Calculated properties

r2SCAN predicts that TiGa₃ (space group Pm-3m) has an energy above hull of 72 meV/atom, a cohesive energy of 3.63 eV/atom, a states at Fermi level of 0.56 per eV per atom, an unenhanced Sommerfeld coefficient of 5.32 mJ/(mol K²) and a density of 6.92 g/cm³. In the lab, TiGa3 (tetragonal, I4/mmm) shows a Sommerfeld coefficient of 3.6 mJ/(mol K²). r2SCAN gives Sc2ZrRh3Ge3 (space group Amm2) an energy above hull of 3 meV/atom, a cohesive energy of 5.67 eV/atom, a states at Fermi level of 0.49 per eV per atom, an unenhanced Sommerfeld coefficient of 10.35 mJ/(mol K²) and a density of 7.92 g/cm³. r²SCAN+rVV10, harmonic, at constant volume gives chalcopyrite BeSnP₂ a harmonic heat capacity at 298 K by r2SCAN of 81.2 J/(mol K). r2SCAN predicts that Y3Rh9Sn3P2 (space group P-62m) has an energy above hull of 0.0 meV/atom, a cohesive energy of 5.49 eV/atom, a states at Fermi level of 0.40 per eV per atom, an unenhanced Sommerfeld coefficient of 16.0 mJ/(mol K²), a density of 9.37 g/cm³ and a formation energy with spin-orbit coupling of -0.910 eV/atom. r2SCAN gives FeSb3 (space group Im-3) an energy above hull of 49 meV/atom, a cohesive energy of 3.03 eV/atom, a states at Fermi level of 0.16 per eV per atom, an unenhanced Sommerfeld coefficient of 1.56 mJ/(mol K²), a density of 7.18 g/cm³ and a formation energy with spin-orbit coupling of 0.052 eV/atom. r2SCAN gives hexagonal perovskite Ba₃MgSb₂O₉ an isochoric heat capacity (50 K) of 68 J/(mol K), an isochoric heat capacity (100 K) of 148 J/(mol K), an isochoric heat capacity (200 K) of 250 J/(mol K), an isochoric heat capacity (298 K) of 300 J/(mol K), an isochoric heat capacity (600 K) of 351 J/(mol K) and an isochoric heat capacity (1000 K) of 366 J/(mol K). first-order quasi-harmonic phonons in HSE06 (with r²SCAN's k-mesh correction) gives HfGeO₄ (space group I4₁/a) a Reuss bulk modulus at 300 K by HSE06 of 226.9 GPa, a mean linear thermal expansion from 300 to 1000 K by HSE06 of 6.0 10⁻⁶/K, a mean linear thermal expansion at 300 K by HSE06 of 4.7 10⁻⁶/K, a mean Grüneisen parameter at 300 K by HSE06 of 1.13, a heat capacity at constant pressure at 300 K by HSE06 of 107.4 J/(mol K) and a thermal pressure coefficient at 300 K by HSE06 of 3.23 MPa/K. As measured, it has a bulk modulus of 242 GPa (high-pressure angle-dispersive powder X-ray diffraction). r2SCAN gives Ba₄Ir₆O₁₉ (space group I23) an isochoric heat capacity (50 K) of 113 J/(mol K), an isochoric heat capacity (100 K) of 246 J/(mol K), an isochoric heat capacity (200 K) of 447 J/(mol K), an isochoric heat capacity (298 K) of 557 J/(mol K), an isochoric heat capacity (600 K) of 673 J/(mol K) and an isochoric heat capacity (1000 K) of 705 J/(mol K). r2SCAN predicts that La₅ScZn₆ (space group Immm) has an energy above hull of 27 meV/atom, a cohesive energy of 3.02 eV/atom, a states at Fermi level of 1.08 per eV per atom, an unenhanced Sommerfeld coefficient of 30.5 mJ/(mol K²) and a density of 6.29 g/cm³. r2SCAN predicts that TbNi₂P₂ (space group I4/mmm) has an energy above hull of 0.0 meV/atom, a states at Fermi level of 0.31 per eV per atom, an unenhanced Sommerfeld coefficient of 3.65 mJ/(mol K²) and a density of 8.05 g/cm³. PBEsol+DMFT gives Ba₃Ta₂TiO₉ (space group P-3m1) an electronic heat capacity coefficient γ of 14.93 mJ/(mol K²). r2SCAN predicts that HfFe₄Pt (space group F-43m) has an energy above hull of 107 meV/atom, a cohesive energy of 5.42 eV/atom, a states at Fermi level of 0.93 per eV per atom, an unenhanced Sommerfeld coefficient of 13.08 mJ/(mol K²), a density of 12.13 g/cm³ and a formation energy with spin-orbit coupling of -0.300 eV/atom. PBEsol+DMFT predicts that MoOBr₂ (space group C2/m) (+1.2% biaxial strain in the (100) plane) has an electronic heat capacity coefficient γ of 5.756 mJ/(mol K²). PBEsol+DMFT gives Co₂CuIn₄ (space group C2/m) an electronic heat capacity coefficient γ of 45.619 mJ/(mol K²). r²SCAN+rVV10 gives amorphous In₀.₇₂Sn₀.₂₈O₁.₆₄ (remark: a learned potential made the glass) a vibrational entropy at 300 K of 2.59 k_B per atom and a zero-point energy of 62.7 meV/atom. r2SCAN gives CaCuGeO₄·H₂O (space group P2₁/c) a vibrational entropy (50 K) of 8 J/(mol K), a vibrational entropy (100 K) of 37 J/(mol K), a vibrational entropy (200 K) of 104 J/(mol K), a vibrational entropy (298 K) of 162 J/(mol K), a vibrational entropy (600 K) of 292 J/(mol K) and a vibrational entropy (1000 K) of 402 J/(mol K).